Simulation summary

tantalum(IV) sulfide (TaS₂), atomically thin sheet, bilayer, parallel stacking, S over S by PBE+D3(BJ) -> near-Fermi-level density of states (DOS, window half-width ≈ 0.2 eV) 0.746 states/eV per atom, interlayer binding energy of the bilayer 0.364 J/m2
Ta-W compound TaW₂ (space group I4/mmm) by DFT (PBEsol) -> near-Fermi-level density of states (DOS, window half-width ≈ 0.2 eV) 0.385 states/eV per atom, average electron speed at the Fermi level 8.180 10⁵ m/s, VRH shear modulus G 129.5 GPa, isotropic Young's modulus in the Voigt–Reuss–Hill (VRH) scheme 337.4 GPa, elastic constant C11 482.2 GPa, elastic constant C12 189.7 GPa
Ni-Ag-Ir compound NiAgIr₂ (space group P4/mmm), constrained to the NiAgCu₂ lattice by DFT (PBE) -> near-Fermi-level density of states (DOS, window half-width ≈ 0.2 eV) 1.209 states/eV per atom, maximum atom-resolved spin moment 0.000 μB
thallium metal (Tl) (space group P6₃/mmc) by DFT (PBE) -> near-Fermi-level density of states (DOS, window half-width ≈ 0.2 eV) 0.449 states/eV per atom, average electron speed at the Fermi level 10.51 10⁵ m/s
Ti-Pt compound Ti₃Pt (space group Pm3̄n) by LAK -> near-Fermi-level density of states (DOS, window half-width ≈ 0.2 eV) 1.135 states/eV per atom
cobalt(II) telluride (CoTe) (space group P6₃/mmc), constrained to the RhTe lattice by r2SCAN meta-GGA -> near-Fermi-level density of states (DOS, window half-width ≈ 0.2 eV) 0.634 states/eV per atom, average electron speed at the Fermi level 4.366 10⁵ m/s, spin polarization around the Fermi energy -5.84 %, maximum atom-resolved spin moment 1.497 μB
face-centered cubic platinum by r2SCAN meta-GGA -> near-Fermi-level density of states (DOS, window half-width ≈ 0.2 eV) 1.736 states/eV per atom, average electron speed at the Fermi level 4.317 10⁵ m/s, VRH shear modulus G 54.10 GPa, isotropic Young's modulus in the Voigt–Reuss–Hill (VRH) scheme 152.2 GPa, elastic constant C11 332.7 GPa, elastic constant C12 243.0 GPa; vs experimental value: shear modulus = 61 GPa (fcc), Young's modulus = 172 GPa (in tension), C11 = 347 GPa (fcc), C12 = 251 GPa (cubic, single crystal, 298 K)
hcp yttrium, pressurized to 2 GPa by DFT-LDA -> near-Fermi-level density of states (DOS, window half-width ≈ 0.2 eV) 1.840 states/eV per atom, average electron speed at the Fermi level 2.664 10⁵ m/s
strontium magnesium silicide SrMgSi (space group P6̄m2), constrained to the SrAlSi lattice by r2SCAN meta-GGA -> near-Fermi-level density of states (DOS, window half-width ≈ 0.2 eV) 0.343 states/eV per atom, average electron speed at the Fermi level 3.230 10⁵ m/s, direction-averaged Drude plasma frequency 1.976 eV, ħω_p,ab 2.177 eV, ωp ∥ c 1.494 eV, directionally averaged resistivity–mean free path product 46.99 10⁻¹⁶ Ω m²
In-Al compound InAl (space group Fd3̄m) by DFT (PBEsol) -> near-Fermi-level density of states (DOS, window half-width ≈ 0.2 eV) 0.476 states/eV per atom
hafnium titanium carbide Hf₂TiC₃ (space group P3̄m1) by DFT (PBE) -> near-Fermi-level density of states (DOS, window half-width ≈ 0.2 eV) 0.139 states/eV per atom
delta-tungsten mononitride, constrained to the WC lattice by AM05 -> near-Fermi-level density of states (DOS, window half-width ≈ 0.2 eV) 0.490 states/eV per atom, average electron speed at the Fermi level 7.175 10⁵ m/s
α-titanium, pressurized to 4.5 GPa by r2SCAN meta-GGA -> near-Fermi-level density of states (DOS, window half-width ≈ 0.2 eV) 0.870 states/eV per atom, direction-averaged Drude plasma frequency 4.025 eV, ħω_p,ab 3.957 eV, ωp ∥ c 4.159 eV, directionally averaged resistivity–mean free path product 11.79 10⁻¹⁶ Ω m², basal-plane ρλ 12.82 10⁻¹⁶ Ω m²; vs experimental value: Ti (P63/mmc) at ambient pressure: plasma energy = 2.52 eV (Drude fit by eye to infrared optical constants)
Nb3Sb (space group Pm-3n) by rev-vdW-DF2 (remark: doubtful) -> near-Fermi-level density of states (DOS, window half-width ≈ 0.2 eV) 0.479 states/eV per atom
Hf-Cu-Al compound Hf₂CuAl (space group Fm3̄m) by r2SCAN meta-GGA (remark: doubtful) -> near-Fermi-level density of states (DOS, window half-width ≈ 0.2 eV) 0.359 states/eV per atom
Pd-Cu-Sn compound PdCuSn₂ (space group P3̄m1) by r2SCAN meta-GGA -> near-Fermi-level density of states (DOS, window half-width ≈ 0.2 eV) 0.316 states/eV per atom, average electron speed at the Fermi level 10.67 10⁵ m/s, VRH shear modulus G 34.99 GPa, isotropic Young's modulus in the Voigt–Reuss–Hill (VRH) scheme 94.24 GPa, elastic constant C11 131.4 GPa, elastic constant C12 95.25 GPa
nickel cobalt silicide NiCoSi₂ (space group P4/mmm), constrained to the RuCoSi₂ lattice by DFT (PBEsol) -> near-Fermi-level density of states (DOS, window half-width ≈ 0.2 eV) 0.647 states/eV per atom, average electron speed at the Fermi level 3.692 10⁵ m/s
TiNb2CN2 (space group I4/mmm) by DFT-LDA -> near-Fermi-level density of states (DOS, window half-width ≈ 0.2 eV) 0.354 states/eV per atom
barium cadmium antimonide BaCd₂Sb₂ (space group P3̄m1) by DFT (PBE) (remark: doubtful) -> near-Fermi-level density of states (DOS, window half-width ≈ 0.2 eV) 0.043 states/eV per atom
B2 CoAl (space group Pm-3m) by r2SCAN meta-GGA -> near-Fermi-level density of states (DOS, window half-width ≈ 0.2 eV) 0.344 states/eV per atom, direction-averaged Drude plasma frequency 3.799 eV, directionally averaged resistivity–mean free path product 19.68 10⁻¹⁶ Ω m²
bcc potassium metal by DFT-LDA -> near-Fermi-level density of states (DOS, window half-width ≈ 0.2 eV) 0.741 states/eV per atom, average electron speed at the Fermi level 8.289 10⁵ m/s, direction-averaged Drude plasma frequency 4.236 eV, directionally averaged resistivity–mean free path product 21.72 10⁻¹⁶ Ω m²; vs experimental value: plasma energy = 3.9 eV
L12 Pt₃Sn (space group Pm3̄m) by revPBE -> near-Fermi-level density of states (DOS, window half-width ≈ 0.2 eV) 0.289 states/eV per atom, average electron speed at the Fermi level 3.126 10⁵ m/s
ditantalum silicide (Ta₂Si) (space group I4/mcm), pressurized to 4 GPa by r2SCAN meta-GGA -> near-Fermi-level density of states (DOS, window half-width ≈ 0.2 eV) 0.497 states/eV per atom, direction-averaged Drude plasma frequency 3.571 eV, ħω_p,ab 3.262 eV, ωp ∥ c 4.120 eV, directionally averaged resistivity–mean free path product 17.68 10⁻¹⁶ Ω m², basal-plane ρλ 19.17 10⁻¹⁶ Ω m²
hexagonal tungsten carbide, pressurized to 7.5 GPa by DFT (PBE) -> near-Fermi-level density of states (DOS, window half-width ≈ 0.2 eV) 0.142 states/eV per atom, direction-averaged Drude plasma frequency 3.343 eV, ħω_p,ab 3.381 eV, ωp ∥ c 3.265 eV, directionally averaged resistivity–mean free path product 24.70 10⁻¹⁶ Ω m², basal-plane ρλ 23.41 10⁻¹⁶ Ω m²
Hf₂NbC₂N (space group I4mm), constrained to the Hf₂ZrC₂N lattice by DFT-LDA -> near-Fermi-level density of states (DOS, window half-width ≈ 0.2 eV) 0.309 states/eV per atom
β-brass (CuZn) by DFT (PBEsol) -> near-Fermi-level density of states (DOS, window half-width ≈ 0.2 eV) 0.245 states/eV per atom, average electron speed at the Fermi level 13.48 10⁵ m/s, VRH shear modulus G 37.09 GPa, isotropic Young's modulus in the Voigt–Reuss–Hill (VRH) scheme 102.0 GPa, elastic constant C11 143.8 GPa, elastic constant C12 132.7 GPa; vs experimental value: shear modulus = 36.9 GPa (298 K, Hill average of single-crystal elastic constants, ultrasonic), C11 = 129.1 GPa (experiment), C12 = 109.7 GPa (298 K, adiabatic); CuZn (bcc): Young's modulus = 98.067 GPa (polycrystal)
YB₂C₂ (space group P4/mbm) by DFT (PBE) -> near-Fermi-level density of states (DOS, window half-width ≈ 0.2 eV) 0.173 states/eV per atom
α-tin (space group Fd3̄m), uniaxial strain ∥ [111]: +2%, transverse dimensions constant by revPBE+SOC -> near-Fermi-level density of states (DOS, window half-width ≈ 0.2 eV) 0.071 states/eV per atom
diplatinum silicide (Pt₂Si) (space group I4/mmm), applied [100]–[001] shear of +1.12% by DFT (PBEsol) -> near-Fermi-level density of states (DOS, window half-width ≈ 0.2 eV) 0.249 states/eV per atom, average electron speed at the Fermi level 10.52 10⁵ m/s, direction-averaged Drude plasma frequency 7.270 eV, directionally averaged resistivity–mean free path product 10.69 10⁻¹⁶ Ω m², total energy per atom referenced to zero strain 0.426 meV per atom, τ 0.775 GPa
AlB2-type yttrium diboride by DFT-LDA -> near-Fermi-level density of states (DOS, window half-width ≈ 0.2 eV) 0.337 states/eV per atom, average electron speed at the Fermi level 5.858 10⁵ m/s
Ta-Co compound Ta₂Co (space group I4/mcm) by SCAN -> near-Fermi-level density of states (DOS, window half-width ≈ 0.2 eV) 0.837 states/eV per atom
Cu-Sn compound Cu₃Sn (space group P6₃/mmc), constrained to the Ni₃Sn lattice by DFT (PBE) -> near-Fermi-level density of states (DOS, window half-width ≈ 0.2 eV) 0.239 states/eV per atom